Calculated properties

With hybrid DFT (HSE06), we obtain for Na2CrF4 (space group P21/c) (remark: the magnetic order is undecided) a net magnetic moment of 0.57 μB per atom.
Calculations on Ag2BeSiO4 (space group Pca21) with hybrid DFT (HSE06) yield a theoretical band gap of 2.33 eV.
With r2SCAN+rVV10, we obtain for TaNi2Te2 (space group Pnma) a mean interband ε2 from 800 to 2500 nm of 14.
With PBEsol+DMFT, we obtain for Na2NbVS4 (space group P-6m2) a largest lasting moment of a d shell in the paramagnet of 0.102 μB and a largest instantaneous moment of a d shell of 1.860 μB.
With DFT (LDA), we obtain for cubic double perovskite strontium aluminum niobate (ε_biax = +2.25% in the (111) plane) a theoretical band gap of 2.89 eV.
With hybrid DFT (HSE06), we obtain for the Ba5Mg4In4(101) surface (space group C2/m) (film thickness 9.4 Å) (remark: doubtful: it includes the strain energy of another functional's geometry) a surface energy of 0.42 J/m².
With r2SCAN+U, we obtain for ZnMo8O10 (space group I41) an energy above hull of 292 meV/atom and a density of 7.00 g/cm³.
With hybrid DFT (HSE06), we obtain for Al substituting for C in 3R beta-CuCNS (sublattice concentration 1/13) a theoretical gap between filled and empty levels of 1.689 eV, a net spin moment of the cell of 1 μB and a largest spin moment on one atom of 0.461 μB.
With DFT (PBEsol), we obtain for La6As3P (space group Cm) ([100] axis strained by +1.5%, remaining dimensions unchanged) a density of states within about 0.2 eV of the Fermi level of 0.901 states/eV per atom, an energy relative to the unstrained cell of 1.280 meV/atom and a uniaxial stress, positive in tension of 0.799 GPa.
Calculations on Lu2GeO5 (space group C2/c) (300 K) with DFT (r2SCAN) yield a median free path (heat carriers) of 21 nm, a median speed (heat carriers) of 2.2 km/s and a median lifetime (heat carriers) of 8.5 ps.
Calculations on amorphous Te0.85Ge0.15 with r2SCAN with HSE06's shift (remark: a learned potential made the glass) yield a refractive index at 1550 nm of 4.587.
Calculations on In substituting for Sn (6-fold site) in Sn2GeSi3N8 (space group R3m) (sublattice concentration 1/4) with mBEEF yield a theoretical widest gap near the Fermi level of 1.220 eV and a theoretical gap between filled and empty levels of 0.000 eV.
With r2SCAN+D3(BJ), we obtain for CdBiI (space group P21/m) a bulk modulus of 18 GPa.
Calculations on MgMnN2 (space group I-4) with DFT (r2SCAN) yield a density of 3.85 g/cm³, a cohesive energy of 4.23 eV/atom and a states at Fermi level of 0.304 per eV per atom.
Calculations on Fe2CoInN (space group P4/mmm) with r2SCAN with spin–orbit coupling yield a magnetic anisotropy constant of -0.94 MJ/m³, a magnetic anisotropy energy of -0.11 meV per magnetic atom and a spin magnetisation of 1.09 T.
Calculations on SrBiO2(NO3) (space group Cm) with DFT (r2SCAN) yield a strongest infrared line of 311 cm-1, a strongest infrared line's intensity of 1274 km/mol, a total infrared intensity of 5023 km/mol and a highest polar longitudinal frequency of 1490 cm-1.
Calculations on corundum (alumina) with revPBE+D3 yield a theoretical least direct gap of 6.17 eV. Experimentally, it has a band gap of 9.0 eV.
With DFT (r2SCAN), we obtain for TbDySi2O7 (space group C2) a volume of 13.1 Å³ per atom.
Calculations on Cs2PdAs2 (space group Cmcm) with r2SCAN+rVV10 yield a rms displacement at 298 K (As, a) of 0.139 Å, a rms displacement at 298 K (As, b) of 0.156 Å and a rms displacement at 298 K (As, c) of 0.136 Å.
Calculations on Ag2NiSnF8 (space group P2/m) with r2SCAN+U yield a Neel temperature of 2.1 K, a mean field temperature of 3.3 K, a Curie Weiss temperature of -3.8 K, a magnon bandwidth of 0.92 meV, a fastest magnon speed of 0.81 km/s and a slowest magnon speed of 0.13 km/s.
With MACE-MPA-0 (machine-learned potential), we obtain for Ba2Ca2SiGeTe8 (space group Pm) a formation energy of -0.99 eV per atom.
With vdW-DF-cx, we obtain for neutral antisite Al on the La sublattice in LaIrAl (space group Pnma) (24-atom simulation cell) a density of states within about 0.4 eV of the Fermi level of 0.577 states/eV per atom.
With DFT (r2SCAN), we obtain for CsTl2Cu2F7 (space group Immm) a theoretical band gap of 0.66 eV.
With r2SCAN+rVV10, we obtain for Sr2BiAlTe5 (space group Cmc21) a mean Bader charge (Sr) of 1.50 e, a mean Bader charge (Bi) of 0.84 e, a mean Bader charge (Al) of 1.95 e and a mean Bader charge (Te) of -1.16 e.